Crystal	Symmetry	System	experiment	Theory	Remark	E$_{form}$ [eV/atom]
ilmenite CoTiO$_3$	-	-	formation enthalpy = -1208 kJ/mol (298 K, Kubaschewski's thermochemical tables)	HSE06 hybrid DFT	-	-2.5
LaAg$_2$In$_3$	No. 71	-	-	r2SCAN meta-GGA	-	-0.3
MoN	No. 62	-	MoN (phase not stated): formation enthalpy = -70 kJ/mol	r2SCAN meta-GGA	-	-0.5
Pa$_2$CH$_2$	No. 164	-	-	r2SCAN meta-GGA	-	-0.5
alpha-PbO2-type MgF$_2$	-	NM calculation	MgF2 (P42/mnm): formation enthalpy = -1123.4 kJ/mol (298 K)	r2SCAN+rVV10	-	-3.9
Sr$_2$AgBi	No. 123	initial structure: P4/mmm, variant 1	-	HSE06 hybrid DFT	doubtful: it includes the strain energy of another functional's geometry	-0.6
Pb$_6$S$_5$Se	No. 12	-	-	SevenNet-l3i5 (machine-learned potential)	-	-0.5
La$_3$Ni	No. 62	-	formation enthalpy = -52.1 kJ/mol	r2SCAN meta-GGA	-	-0.2
Sn3P4	R-3m	-	-	r2SCAN+rVV10	-	0.0
Li3 Pa2 S6 U1	C2/m	-	-	r2SCAN meta-GGA	-	-1.7
Ni$_8$Pt$_2$Zn	No. 12	-	-	r2SCAN meta-GGA	-	-0.1
Nb$_3$WTe$_2$S$_2$Se$_4$	No. 6	-	-	rev-vdW-DF2	-	-0.8
Li$_2$HfSe$_3$	No. 12	-	-	r2SCAN+rVV10	-	-1.5
Ag$_2$Mn$_3$O$_8$	No. 12	-	-	r2SCAN+U	-	-1.3
C$_{15}$H$_{13}$Cl$_3$N$_4$O$_3$S	No. 2	-	-	r2SCAN+rVV10	-	-0.2
MgIn$_2$Se$_2$Te$_2$	No. 1	-	-	DFT-LDA	-	-0.6